Simulation summary

| Crystal | Symmetry | System | Functional | Remark | Result | lab value |
|---|---|---|---|---|---|---|
| monoclinic FeSbSe | P2₁/c | - | r²SCAN | - | atomic volume 18 Å³ per atom | - |
| B2 CoAl | - | at 15 GPa | GGA-PBEsol | - | ρ(300 K) 3 μΩ cm | CoAl (Pm-3m) at ambient pressure: resistivity = 14 μΩ cm (295 K) |
| monoclinic Sb₃S₄Cl | P2₁/m | - | HSE | - | calculated direct gap E_g^dir 1.81 eV; calculated E_g (with SOC) 1.72 eV | - |
| cubic Sc₂H₃ | Pn-3m | - | GGA-PBEsol | - | calculated electronic band gap 0.0 eV | - |
| monoclinic Sr₃Ga₂TiO₈ | Pc | - | HSE | - | calculated direct gap E_g^dir 3.04 eV | - |
| CuGaSe₂ doped to 10^18.8 cm⁻³ with magnesium and prepared at a growth temperature of 650 °C, a copper share of 0.75 and an anion share of 1 | - | - | VASP (PBEsol with hybrid band edges) | - | log10 of the free hole concentration p in cm⁻³ 17.71; compensating charge density (log10 of the value in cm⁻³) 20.23 | - |
| Li5Ni3O8 | C2/m | - | r²SCAN | - | theoretical density 4.41 g/cm^3; energy relative to the most stable decomposition products 29 meV per atom; cohesive energy E_c 4.40 eV atom⁻¹ | - |
| fcc Ti | - | at 4 GPa | SevenNet-l3i5 (machine-learned potential) | - | atomic volume 17 Å³ per atom | Ti (P63/mmc) at ambient pressure: volume = 17.64 Å³/atom (diffraction) |
| rhombohedral Li₂Cr₃OsO₈ | R-3m | - | r²SCAN | - | theoretical density 5.63 g/cm^3; energy relative to the most stable decomposition products 2 meV per atom; cohesive energy E_c 5.28 eV atom⁻¹ | - |
| monoclinic HgZnS₂ | Cm | +1.6% biaxial strain in the (001) plane | GGA-PBEsol | - | hole effective mass (harmonic mean over directions) 0.160 m0 | - |
| Mn2CH2 | P-3m1 | - | r²SCAN | - | formation energy from the elements 0.0 eV atom⁻¹ | - |
| monoclinic SnGeS₃ | Cc | - | r2SCAN+rVV10 | - | theoretical density 3.66 g/cm^3; energy relative to the most stable decomposition products 30 meV per atom; cohesive energy E_c 3.78 eV atom⁻¹ | SnGeS3 (monoclinic, P21/c): density = 3.879 g/cm³ (calculated from X-ray cell) |
| B2 MgTl | Pm-3m | - | LDA | - | D(E) averaged from about 0.2 eV below to about 0.2 eV above E_F 0.363 states/eV per atom; average Fermi velocity 13.70 10⁵ m/s; VRH shear modulus G 5.97 GPa; Hill-averaged Young's modulus 17.14 GPa; second-order elastic constant C11 48.35 GPa; second-order elastic constant C12 42.14 GPa | - |
| hexagonal HoMnO₃ | P6₃cm | - | r²SCAN | 4f moments left out; the magnetic order is undecided | net spin moment 0.3 μ_B/atom | - |
| scheelite-type BaMoO₄ | I4₁/a | - | r²SCAN | - | static k value 9 | static permittivity = 9.84 (microwave dielectric measurement) |
| orthorhombic Cu₂FeSnS₄ | Fmm2 | - | LDA | - | largest local magnetic moment (spin contribution) 2.807 Bohr magnetons | - |
| tetragonal Cu₃AuB₄Se₈ | P-4 | - | r²SCAN | - | net spin moment 0.0 μ_B/atom | - |
| tetragonal Th₂Ge | I4/mcm | - | r²SCAN | - | theoretical density 10.62 g/cm^3; energy relative to the most stable decomposition products -12 meV per atom; cohesive energy E_c 5.89 eV atom⁻¹; electronic DOS g(E_F) 0.60 per eV per atom | - |
| rock-salt PbSe | Fm-3m | -0.8% biaxial strain in the (001) plane | GGA-PBEsol | - | atomic volume 28 Å³ per atom | unstrained PbSe (Fm-3m): volume = 28.67 Å³/atom (298 K, diffraction) |
| tetragonal Zn₂TeS | P-4m2 | - | r²SCAN | - | calculated electronic band gap 1.4 eV | ZnS0.5Te0.5 (alloy): band gap = 2.36 eV |
| cubic Mn₂MoO₄ | Fd-3m | - | r2SCAN+U | - | theoretical density 5.27 g/cm^3; energy relative to the most stable decomposition products 111 meV per atom | - |
| MgCdZn2S4 | Cm | (010) surface, 3.9 Å film | GGA-PBEsol | - | surface ionization energy 6.3 eV | - |
| tetragonal K₄TlI₅ | I4/m | - | r2SCAN+rVV10 | - | net spin moment 0.0 μ_B/atom | - |
| Ge2As2Te5 | P-3m1 | +3% uniaxial strain along [11-20] | rev-vdW-DF2 | - | average strain perpendicular to the loading direction -0.923 % | - |
| monoclinic CaZrNI₃ | P2₁/c | - | r2SCAN+rVV10 | - | net spin moment 0.0 μ_B/atom | - |
| tetragonal Li₂CrO₄ | I-4 | temperature: 300 | Boltzmann equation in PET-MAD, on a structure that the potential relaxed and DFT didn't | - | average κ_L at 300 K (MLIP, BTE) 4.74 W/m·K; κ_ph at 300 K along the most thermally conductive direction, from the BTE using a machine learning potential (MLP) 5.11 W/m·K; smallest eigenvalue of κ_lat (ML potential, phonon BTE, T = 300 K) 4.01 W/m·K; max-to-min anisotropy ratio of the phonon thermal conductivity at 300 K from BTE calculations with a machine-learned force field 1.28; MLIP-BTE average κ_lat at 300 K with no isotope scattering 4.78 W/m·K; phonon ⟨Γ/ω⟩ at 300 K (MLIP, BTE) 2.6 % | - |
| trigonal TiMo₃Al₂C₂ | P3m1 | - | SevenNet-l3i5 (machine-learned potential) | - | bulk elastic modulus 160 GPa | - |
| tetragonal Ni₃P | - | - | GGA-PBE | - | calculated electronic band gap 0.0 eV | band gap = 0 eV (a metal, no gap) |
| anatase-type SnO2 | I41/amd | at 9 GPa | LDA | - | calculated smallest direct gap 2.398 eV | SnO2 (P42/mnm) at ambient pressure: band gap = 3.5 eV (approximate) |
| tetragonal Hf₃Mn₂ | I4/mmm | - | r²SCAN | - | net spin moment 0.0 μ_B/atom | - |
| 1200 °C-grown Si with 10^17.25/cm³ Ga doping | - | - | VASP (PBEsol with hybrid band edges) | - | log10 of the free hole concentration p in cm⁻³ 17.21; compensating charge density (log10 of the value in cm⁻³) 12.98 | - |
| orthorhombic AlCu | Pmma | - | GGA-PBEsol | - | EPC constant λ 0.183; electron mean free path at 300 K 25.91 nm | - |